Computed values

| Crystal | Symmetry | Case | Theory | Result | measured |
|---|---|---|---|---|---|
| C54 TiGe₂ | Fddd, orthorhombic | -2% equibiaxial strain in (100) | r2SCAN+D3(BJ)-ATM | volume 15.1 Å³/atom | unstrained TiGe2 (Fddd): volume 15.97 Å³/atom (diffraction) |
| InTl₂Rb₃I₆ | C2/m, monoclinic | - | r2SCAN+rVV10 | field gradient Vzz (Tl) 1.02 ×10²¹ V/m²; field gradient's asymmetry (Tl) 0.03; field gradient Vzz (In) 0.39 ×10²¹ V/m²; field gradient's asymmetry (In) 0.05; quadrupole coupling size (In) 7.21 MHz; highest NQR line (In) 1.20 MHz | - |
| Li₅Na₃Cl₈ | R3̄m, rhombohedral | - | r2SCAN | electron density of states mass 0.45 m_e; effective density of conduction states at 300 K 7.6e+18 per cm³; distance to the next conduction band 0.93 eV; hole mass 2.5 m_e; hole density of states mass 8.7 m_e; effective density of valence states at 300 K 6.4e+20 per cm³ | - |
| MgCl₂(0001)/InAs(100) interface, lattice match 3 | - | - | r2SCAN+rVV10 with HSE06 band edges | valence offset (film less substrate) -4.35 eV; conduction offset (film less substrate) 2.36 eV | - |
| CuLi₂KF₈ | P1̄, triclinic | - | r2SCAN | magnetic moment 0.00 μB/atom | - |
| CoOsBaO₆ | P312, trigonal | neutral native Co interstitial, 27-atom supercell, referenced to the pure elements | PBEsol | formation energy -0.41 eV | - |
| ScCsH₂As₂O₈ | P1̄, triclinic | - | r2SCAN | gap slope with pressure 75.2 meV/GPa; calculated gap slope with log volume -3.30 eV; calculated least direct gap slope with log volume -3.58 eV; hydrostatic bulk modulus 43.9 GPa | - |
| SrCu3Sb2 | C2/m | - | r2SCAN | permittivity at 633 nm (ε1) 8.2; permittivity at 633 nm (ε2) 15 | - |